cubic silver oxide (Pn-3m, cubic) (at 12 gigapascals) was studied in WC (remark: doubtful: the gap is so narrow that the bands may be crossed or inverted), where its computed E<sub>g</sub>^dir equals 0.138 eV. Measurements on Ag2O (Pn-3m) at ambient pressure find a band gap of 1.4 eV (direct, approximate).
WSTe (Cm, monoclinic) ([100] axis strained uniaxially by -0.8%) was studied in r2SCAN+D3(BJ), where its computed E<sub>g</sub>^dir equals 1.485 eV.
Within PBEsol, B1 silver chloride (at 4 gigapascals) is found to have a computed E<sub>g</sub>^dir of 3.269 eV. Measurements on AgCl (Fm-3m) at ambient pressure find a smallest direct gap of 5.15 eV.
Within PBEsol, cesium hexafluorosilicate (Fm-3m, cubic) is found to have a computed E<sub>g</sub>^dir of 7.233 eV.
Within PBEsol, GaBP2 (P3m1) is found to have a computed E<sub>g</sub>^dir of 0.997 eV.
Within HSE06@PBE, BAlP<sub>2</sub> (R3m, rhombohedral) is found to have a computed E<sub>g</sub>^dir of 2.372 eV.
Within HSE06, Ga<sub>2</sub>InP<sub>3</sub> (P6<sub>3</sub>mc, hexagonal) is found to have a computed E<sub>g</sub>^dir of 1.679 eV.
Within SCAN, ordered Sc<sub>0.5</sub>In<sub>0.5</sub>N (R-3m, rhombohedral) is found to have a computed E<sub>g</sub>^dir of 2.973 eV.
ordered Sn<sub>0.5</sub>Ge<sub>0.5</sub>Se (Pmc2<sub>1</sub>, orthorhombic) was studied in PBE0@PBE, where its computed E<sub>g</sub>^dir equals 2.073 eV.
A two-dimensional (2D) nanosheet of berndtite (tin disulfide) (P-3m1, trigonal) (3-layer) was studied in HSE06@PBE, where its computed E<sub>g</sub>^dir equals 2.538 eV. Measurements on bulk SnS2 (P-3m1) find a smallest direct gap of 2.88 eV (optical measurement).
BAlN<sub>2</sub> (R-3m, rhombohedral) was studied in LDA, where its computed E<sub>g</sub>^dir equals 3.611 eV.
The (100) surface of PbCd2S3 (Imm2) (8.4 Å film) was studied in HSE06@PBE, where its computed E<sub>g</sub>^dir equals 2.613 eV.
Within HSE06+D3(BJ), indium nitride (at 20 gigapascals) is found to have a computed E<sub>g</sub>^dir of 1.197 eV. In experiments on InN (P63mc) at ambient pressure, the band gap is 0.7 eV (approximate).
tetragonal barium peroxide (I4/mmm, tetragonal) (biaxially strained by +2.4% in the (001) plane) was studied in GW (G0W0@PBE), where its computed E<sub>g</sub>^dir equals 3.771 eV.
ordered Ga<sub>0.5</sub>Al<sub>0.5</sub>N (P4/mmm, tetragonal) ([001] axis strained uniaxially by -3%) was studied in LDA, where its computed E<sub>g</sub>^dir equals 1.983 eV.
Within HSE06, rock-salt CaSe (Fm-3m) is found to have a computed E<sub>g</sub>^dir of 4.012 eV. In experiments on it, the smallest direct gap is 4.9 eV.